hexagonal SiP (space group P63/mmc, hexagonal) by r2SCAN+rVV10 → calculated least direct gap 1.90 eV [experimental value: SiP (Cmc21): band gap = 1.71 eV]